Calculated properties

Q: What does r2SCAN give for Zn2Pd3Sc2 [C2/m]?
A: The interband imaginary permittivity ε″ at 0.5 eV is 58, the interband imaginary permittivity ε″ at 0.75 eV is 41, the interband imaginary permittivity ε″ at 1 eV is 35, the interband imaginary permittivity ε″ at 1.25 eV is 27, the interband imaginary permittivity ε″ at 1.5 eV is 20 and the interband imaginary permittivity ε″ at 2 eV is 12.

Task: estimate the r2SCAN result for rutile GeO2 [P42/mnm].
Answer: crystallographic density D_x 6.224 g/cm3, average nearest-neighbor distance ⟨d_NN⟩ 1.877 Å, a-axis lattice constant 4.410 Å, length of lattice vector c 2.870 Å and minimum Ge–neighbor distance d_min 1.877 Å
In experiments on it, the density is 6.24 g/cm³ (tetragonal) and a = 4.396 Å (298 K, X-ray powder diffraction).

Task: estimate the r2SCAN result for Sn 3d core-level photoemission in SnMgSr [Pnma] (reference: white tin, in space group 141).
Answer: BE relative to E_F 484.61 eV, BE shift -0.29 eV, ΔBE (initial-state contribution) -0.68 eV and final-state contribution to the CLS 0.39 eV

Task: estimate the r2SCAN result for YLa3O8 [Cm].
Answer: average electron effective mass 0.72 m_e

Task: estimate the AM05 result for GaHf2N [P63/mmc].
Answer: mean atomic volume 15.0 Å3/atom

Task: estimate the r2SCAN result for Ni4MgYb [F-43m].
Answer: V_zz(Yb) 0.00 ×10²¹ V/m², V_zz(Mg) 0.00 ×10²¹ V/m², V_zz(Ni) -1.78 ×10²¹ V/m², EFG asymmetry parameter η at the Ni site 0.00, Ni NQCC (absolute value) 6.95 MHz and highest zero-field quadrupole resonance frequency of the Ni nuclei 3.48 MHz

Task: estimate the LDA result for AlB2-type ScB2 [P6/mmm].
Answer: orientation-averaged shear modulus G 213 GPa, Young's modulus of a randomly oriented polycrystal 478 GPa, Poisson's ratio of a randomly oriented polycrystal 0.124, stiffness matrix element C11 538 GPa, stiffness matrix element C12 55.4 GPa and stiffness matrix element C13 81.5 GPa
Measurements on it find a Young's modulus of 480 GPa (experiment quoted from Levchenko et al.).

Task: estimate the r2SCAN result for ScCuAl4 [Cmcm].
Answer: enthalpy of formation -0.34 eV/atom

Q: What does r2SCAN give for Rh5Y2P2 [P4/mmm]?
A: The yttrium 4d occupation number per atom is 2.0, the mean energy of the filled yttrium 4d states measured from the Fermi level is -2.85 eV, the rhodium 4d occupation number per atom is 8.3, the mean energy of the filled rhodium 4d states measured from the Fermi level is -2.62 eV, the phosphorus 3p occupation number per atom is 3.4 and the mean energy of the filled phosphorus 3p states measured from the Fermi level is -5.18 eV.

Task: estimate the r2SCAN with HSE06 band edges result for Th vacancy in Th2S5 [Pbcn] (remark: further charges may be stable).
Answer: number of unpaired electrons (q = +2) 0.00, number of unpaired electrons (q = 0) 0.00, number of unpaired electrons (q = -1) 1 and number of unpaired electrons (q = -4) 0.00

Task: estimate the r2SCAN result for AlGa2Pd4Sc [R-3m].
Answer: mean atomic volume 15.2 Å3/atom

Task: estimate the r2SCAN+rVV10 result for Ir2Te2BrCl [Pmm2].
Answer: Drude plasma energy ħΩ_p 1.02 eV, root mean square (RMS) electron velocity on the Fermi surface 4.82 ×10⁵ m/s, interconnect figure of merit ρλ 265 ×10⁻¹⁶ Ω m², minimum plasma energy ħω_p 0.21 eV, largest principal value of ω_p 1.73 eV and product of resistivity and electron mean free path along the most favourable axis 96.5 ×10⁻¹⁶ Ω m²

Task: estimate the PET-OMat-S (machine-learned potential) result for the (100) surface of Sc2PdCu2 [I4/mmm] (9.9 Å film).
Answer: surface energy σ 1.60 J m⁻²

Q: What does r2SCAN give for AgNiY2 [Amm2]?
A: The Y-4d N(E_F) per eV per Y atom is 0.75, the Ni-3d N(E_F) per eV per Ni atom is 0.26 and the Ag-4d N(E_F) per eV per Ag atom is 0.035.

Q: What does r2SCAN give for Ir2Cr [C2/m]?
A: The computed E_g is 0.00 eV.

Task: estimate the HSE06 result for CeSrI4 [C2/c].
Answer: computed smallest direct gap 0.92 eV

Task: estimate the r2SCAN and HSE06 result for Ti2Gd2O7 [Cmc21].
Answer: maximum longitudinal piezoelectric stress coefficient 2.99 C/m², effective d_33 along the optimum direction 31.9 pC/N, highest shear-mode piezoelectric charge coefficient 57.2 pC/N, hydrostatic d coefficient magnitude 13.9 pC/N, maximum longitudinal piezoelectric voltage coefficient g_33* 109 mV m/N and largest electromechanical coupling k_t² 18.8 %

Task: estimate the r2SCAN+D3(BJ) result for Pt4Nb4S15Br [P3m1].
Answer: near-Fermi-level density of states (DOS, window half-width ≈ 0.4 eV) 0.303 states/eV per atom

Task: estimate the r2SCAN result for IrSrBN [P4/nmm].
Answer: Drude plasma energy ħΩ_p 5.10 eV, root mean square (RMS) electron velocity on the Fermi surface 6.12 ×10⁵ m/s, interconnect figure of merit ρλ 13.7 ×10⁻¹⁶ Ω m², minimum plasma energy ħω_p 0.46 eV, largest principal value of ω_p 6.24 eV and product of resistivity and electron mean free path along the most favourable axis 9.16 ×10⁻¹⁶ Ω m²

Q: What does SevenNet-0 (machine-learned potential) give for Ti3NbCu3 [R3m] (remark: without LO-TO splitting)?
A: The highest-frequency Γ mode without LO–TO splitting is 246 cm⁻¹.

Task: estimate the r2SCAN+SOC result for Rh4Ni5Co [C2/m].
Answer: magneto-crystalline anisotropy energy density K_MCA 1.19 MJ/m³, magnetocrystalline anisotropy (MCA) 0.15 meV per magnetic atom, anisotropy field B_a 3.1 T, magnetic hardness parameter κ 1.27, theoretical (BH)_max 183 kJ/m³ and total spin magnetisation (μ₀M_spin) 0.96 T

Task: estimate the WC result for Mg2SSe [P3m1] (remark: doubtful: it includes the strain energy of another functional's geometry).
Answer: relative total energy (R-3m phase taken as zero) 54.75 meV/atom

Q: What does r2SCAN give for YRh4O8 [R-3m]?
A: The interband imaginary permittivity ε″ at 3 eV is 5.7 and the interband imaginary permittivity ε″ at 5 eV is 4.3.

Q: What does HSE06 give for Y replacing Hf complexed with Al replacing Hf in monoclinic HfO2 [P21/c] (remark: the host may rearrange around Al_Hf–Y_Hf(0))?
A: The transition level ε(0/2-) measured from the VBM is 1.47 eV and the transition level ε(0/2-) measured down from the CBM is 4.22 eV.